Calculated properties

CuEuAs (I4₁md) | HSE06 | net magnetic moment: 2.33 μB per atom [experiment: CuEuAs (hexagonal BeZrSi-type, P63/mmc): saturation moment per atom = 2.347 μB (single crystal, in a saturating field, 2 K, magnetometry)]
Rb3AsO4 (Pnma) | r2SCAN | mean Bader basin volume (Rb): 26.1 Å³ | mean Bader basin volume (As): 7.9 Å³ | mean Bader basin volume (O): 18.4 Å³
B₂OS₂ (P-3m1), temperature: 300 | r2SCAN+rVV10 | share of the heat-carrying phonons' scattering that is by four-phonon collisions at 300 K by the Boltzmann equation in r2SCAN: 8.0 % | free path beyond which half of the heat is carried at 300 K by the Boltzmann equation in r2SCAN: 154.6 nm
Pu₃NpCs₃Te₈ (R-3m) | r2SCAN+rVV10 | electrons per atom (filled shells, Pu 5f): 5.3 | band centre from the valence band top (filled shells, Pu 5f): -0.76 eV | electrons per atom (filled shells, Te 5s): 1.7 | band centre from the valence band top (filled shells, Te 5s): -10.39 eV | electrons per atom (filled shells, Te 5p): 4.5 | band centre from the valence band top (filled shells, Te 5p): -1.89 eV
CuNa₅O₂S (P4/mmm), negative charge carriers (e⁻) | HSE06 + SOC | Seebeck coefficient at 900 K (doping 1e+18 per cm³): -603 μV/K | Seebeck coefficient at 900 K (doping 1e+19 per cm³): -407 μV/K | Seebeck coefficient at 900 K (doping 1e+20 per cm³): -227 μV/K | Seebeck coefficient at 900 K (doping 1e+21 per cm³): -116 μV/K
ordered PbSe₀.₂₅S₀.₅Te₀.₂₅ (Pmmm) | optB88-vdW | formation energy: -0.62 eV per atom
Sr₂₀Ti₂₀O₆₀ glass, interstitial Cu (Cuᵢ) | HSE06 (remark: this method missed its lab check; a learned potential made the glass; only 3 of 6 sites gave a value; often inside a band) | standard deviation over sites of the vertical level above valence band (charge +2 to +3): 0.16 eV
Cu₄Nb₄TaSi₄ (I4/m), Zn-for-Cu substitution (Zn_{Cu}), 1-in-8 replacement | r2SCAN | substitution energy: 0.26 eV
Pb₂K₃Cl₈ (P-1) | r2SCAN+rVV10 | energy above hull: 107 meV/atom | cohesive energy: 3.16 eV/atom | density: 2.86 g/cm³ | formation energy with spin-orbit coupling: -1.622 eV/atom
Pt₃NiLa₂Sb₄ (P-4m2) | r2SCAN | mean Bader charge (La): 1.63 e | mean Bader charge (Ni): -0.28 e | mean Bader charge (Pt): -1.21 e | mean Bader charge (Sb): 0.16 e
VTiP₂ (P-3m1) | r2SCAN (remark: metallic, and in good metals electrons carry most of the heat) | bulk over shear modulus: 1.40 | longitudinal sound speed: 7.46 km/s | transverse sound speed: 4.51 km/s | mean sound speed: 4.98 km/s | Debye temperature: 600 K | minimum lattice thermal conductivity: 1.5 W/(m K)
CIN (Pmmn), under an applied pressure of 1.5 GPa | optB88-vdW | volume: 22.9 Å³ per atom